Calculated properties

Calculations on Sc<sub>9</sub>Zr<sub>4</sub>In<sub>11</sub> (space group Cmmm) with DFT (r2SCAN) yield a minimum scandium–zirconium bond distance d<sub>min</sub> of 2.98 Å, a smallest indium–indium separation d<sub>min</sub> of 3.07 Å and a minimum scandium–indium bond distance d<sub>min</sub> of 3.12 Å.
Calculations on B11 TiAg (space group P4/nmm) with DFT (r2SCAN) yield an imaginary dielectric function ε<sub>2</sub> (interband only) at 0.5 eV of 40, an imaginary dielectric function ε<sub>2</sub> (interband only) at 0.75 eV of 28, an imaginary dielectric function ε<sub>2</sub> (interband only) at 1 eV of 26, an imaginary dielectric function ε<sub>2</sub> (interband only) at 1.25 eV of 28, an imaginary dielectric function ε<sub>2</sub> (interband only) at 1.5 eV of 31 and an imaginary dielectric function ε<sub>2</sub> (interband only) at 2 eV of 28.
With r2SCAN+U, we obtain for trirutile-type NiTa<sub>2</sub>O<sub>6</sub> a one-dimensional r.m.s. amplitude of vibration of nickel atoms at 298 K of 0.067 Å, a one-dimensional r.m.s. amplitude of vibration of tantalum atoms at 298 K of 0.078 Å and a one-dimensional r.m.s. amplitude of vibration of oxygen atoms at 298 K of 0.074 Å.
With hybrid DFT (HSE06), we obtain for the V<sub>Se</sub> defect in AgCuCdSiSe<sub>4</sub> (space group I-4) a (2+/0) transition level above the valence band of 0.35 eV and a (2+/0) transition level below the conduction band of 1.02 eV.
Calculations on HfZrO<sub>4</sub> (space group P2<sub>1</sub>) with DFT (r2SCAN) yield a position of the strongest infrared absorption band of 394 cm-1, an intensity of the strongest infrared line of 1193 km/mol, a ΣI_IR of 6882 km/mol and a max. polar LO freq. of 790 cm-1.
Calculations on Cs<sub>2</sub>Hg<sub>3</sub>Sn<sub>2</sub>S<sub>8</sub> (space group P-1) with hybrid DFT (HSE06) yield a lowest optical-branch frequency at the BZ center (negative for an imaginary mode) of 23.55 cm-1.
With HISS+SOC, we obtain for TiPt3Cu2 (space group Cmmm) a calculated band gap of 0.00 eV.
Calculations on BiCuSnSe3 (space group P21/m) with r2SCAN+SOC yield a valence-band spin-splitting energy of 0.00 meV, a linear-in-k valence-band spin-splitting parameter of 0.00 eV Å, a SOC-induced conduction-band spin splitting of 0.00 meV and a k-linear conduction-band spin-splitting coefficient of 0.00 eV Å.
With hybrid DFT (HSE06), we obtain for Bi<sub>3</sub>SbTe<sub>6</sub> (10-1) (space group P2<sub>1</sub>/m) (outermost layer Te, subsurface Bi, from the bulk band edges) an E<sub>vac</sub> − E<sub>VBM</sub> of 5.36 eV.
With DFT (r2SCAN), we obtain for LaCuGa (space group P-6m2) a Ga 4s PDOS per atom integrated over occupied states of 1.2, a mean energy of the filled gallium 4s states measured from the Fermi level of -6.17 eV, a Ga 4p PDOS per atom integrated over occupied states of 2.4 and a mean energy of the filled gallium 4p states measured from the Fermi level of -1.75 eV.
Calculations on ilmenite-type MgSnO<sub>3</sub> with DFT (r2SCAN) yield a relative permittivity ε<sub>r</sub> (electronic contribution, averaged over directions) of 3.566, a zero-frequency electronic refractive index (directional average) of 1.889 and a n<sub>e</sub> − n<sub>o</sub> of -0.089.
Calculations on CH<sub>2</sub>HgN<sub>5</sub> (space group P2<sub>1</sub>/c) with r2SCAN+rVV10 yield an electron band mass of 0.87 m0.
Calculations on a (10-10) surface slab of Sc<sub>2</sub>Co<sub>3</sub>Al (approximately 9 Å thick, indexed in the ordered unit cell, with Ir on the outermost Co sites) with GAM yield a magnetic moment of 0.36 μB per atom.
With DFT (r2SCAN), we obtain for PdSO<sub>4</sub> (space group C2/c) an effective mass of holes at 9° to the c-axis of 2.7 m0, a hole mass along the b-axis of 6.7 m0 and a hole effective mass at 9° from the a* axis of 14 m0.
Calculations on V<sub>2</sub>Ru (space group I4/mmm) with DFT (r2SCAN) yield an average Bader volume per V atom of 10.8 Å3 and an average Bader volume per Ru atom of 18.0 Å3.
With r2SCAN+D3(BJ), we obtain for YSeF (10-10) (space group P6<sub>3</sub>/mmc) (slab thickness = 3.5 Å) an E<sub>vac</sub> − E<sub>CBM</sub> of 3.35 eV.
Calculations on C<sub>18</sub>H<sub>10</sub>Ca<sub>2</sub>CuO<sub>14</sub> (space group P-1) with r2SCAN+rVV10 and HSE06 yield a position of the strongest infrared absorption band of 3300 cm-1, an intensity of the strongest infrared line of 3257 km/mol, a ΣI_IR of 22819 km/mol and a max. polar LO freq. of 3751 cm-1.
Calculations on RbBaAlTe<sub>3</sub> (space group Cmcm) with r2SCAN+rVV10 yield a calculated band gap of 1.27 eV.
Calculations on YCr2Fe2 (space group I4/mmm) with DFT (r2SCAN) yield a magnetization of 0.18 T and a Fermi-level spin polarization of 14 %.
Calculations on the (001) surface of Sm(NH2SO3)3·H2O (space group P-1) (ending in O (out of SO) over half a plane of O, H, S (out of SO) and N2HO) with r2SCAN+rVV10 (remark: 4f levels left out) yield an occupied surface-state energy relative to the VBM of 0.90 eV and a direction-averaged surface stress (tensile positive) of -0.2 N/m.
Calculations on In2GaSbAs2 (space group Imm2) with evGW0@r2SCAN yield a calculated band gap of 0.54 eV.
Calculations on a statistically disordered mixed crystal of AgGa(Te<sub>0.375</sub>S<sub>0.625</sub>)<sub>2</sub> (space group I-42d) with r2SCAN+rVV10 yield an average volume per atom of 24.2 Å3/atom.
Calculations on the neutral V<sub>Mg</sub> defect in Mg<sub>3</sub>Au<sub>2</sub>Sn (space group P4/mmm) (under magnesium-rich conditions) with DFT (r2SCAN) yield an E<sub>form</sub> of 1.14 eV.
With PBEsol+D3(BJ), we obtain for InGa<sub>2</sub>AlSb<sub>4</sub> (space group Amm2) an average volume per atom of 29.1 Å3/atom.
With r2SCAN and r2SCAN+rVV10, we obtain for Ba4BiSbO (space group I4mm) a max. polar LO freq. of 257 cm-1.
Calculations on GeSb<sub>2</sub>Te<sub>4</sub> (space group R-3m) with DFT (r2SCAN) yield an a-axis length of 4.295 Å, a lattice constant c of 39.25 Å, a mass density of 6.567 g/cm^3, an average nearest-neighbor distance of 3.005 Å, a minimum first-shell distance around Sb of 3.035 Å and a maximum distance from Sb to its first-shell neighbors of 3.156 Å. When it is measured, a = 4.252, c = 41.13 Å (21-layer polytype, powder, X-ray diffraction) and the density is 6.467 g/cm³ (stable, layered, calculated from lattice parameters).
Calculations on Bi<sub>2</sub>In<sub>3</sub>S<sub>7</sub> (space group Cmc2<sub>1</sub>) with r2SCAN+rVV10 yield a phonon contribution to the Helmholtz free energy (T = 50 K) of 27 meV per atom, a phonon contribution to the Helmholtz free energy (T = 100 K) of 21 meV per atom, a phonon contribution to the Helmholtz free energy (T = 298 K) of -37 meV per atom, a phonon contribution to the Helmholtz free energy (T = 600 K) of -187 meV per atom and a phonon contribution to the Helmholtz free energy (T = 1000 K) of -445 meV per atom.
Calculations on FeTi3S6 (space group R-3) with hybrid DFT (HSE06) yield a calculated band gap of 0.13 eV.
Calculations on ZnO/MgZnO (37.5% Mg), (0001) orientation, at the in-plane lattice constant of ZnO with HSE06+SOC yield a conduction band lineup (Mg<sub>0.375</sub>Zn<sub>0.625</sub>O measured from ZnO) of 0.509 eV, a calculated bandgap of ZnO of 2.472 eV and a calculated bandgap of Mg<sub>0.375</sub>Zn<sub>0.625</sub>O of 3.341 eV.
With r2SCAN+U, we obtain for Cu<sub>5</sub>MgO<sub>8</sub> (space group I-4m2) a mass density of 5.54 g/cm^3 and a formation energy with respect to competing phases of 95 meV per atom.
Calculations on CdZn<sub>2</sub>O<sub>3</sub> (space group Cc) with DFT (r2SCAN) yield an average Bader volume per Cd atom of 16.5 Å3, an average Bader volume per Zn atom of 10.7 Å3 and an average Bader volume per O atom of 13.5 Å3.
With DFT (r2SCAN), we obtain for La<sub>2</sub>Pd<sub>3</sub>Zn<sub>2</sub> (space group Cmcm) a La 5d PDOS per atom integrated over occupied states of 2.2, a mean energy of the filled lanthanum 5d states measured from the Fermi level of -2.56 eV, a La 4f PDOS per atom integrated over occupied states of 0.2, a mean energy of the filled lanthanum 4f states measured from the Fermi level of -2.11 eV, a Pd 4d PDOS per atom integrated over occupied states of 9.4 and a mean energy of the filled palladium 4d states measured from the Fermi level of -3.29 eV.